First-principles data

| compound | space group | case | functional | remark | result | experiment |
|---|---|---|---|---|---|---|
| β-GaS | - | point defect As_S | r²SCAN+rVV10 with HSE06 band edges | - | number of unpaired spins in charge state 0 1; number of unpaired spins in charge state -1 0.00 | - |
| CaNi2Si | Cmcm | - | r²SCAN | - | atomic volume 16.7 Å³ per atom | CaNi2Si (P63/mmc): volume 17.16 Å³/atom (diffraction) |
| SrMg3Ge2 | C2/m, #12 | - | r²SCAN | - | B0 48 GPa | - |
| MgIr2Si | Cmcm | - | r²SCAN | metallic, and in good metals electrons carry most of the heat | B/G 2.14; longitudinal sound velocity 5.02 km/s; transverse wave speed cT 2.70 km/s; mean acoustic wave velocity 3.01 km/s; Debye characteristic temperature 370 K; amorphous limit of the lattice thermal conductivity 0.99 W m-1 K-1 | - |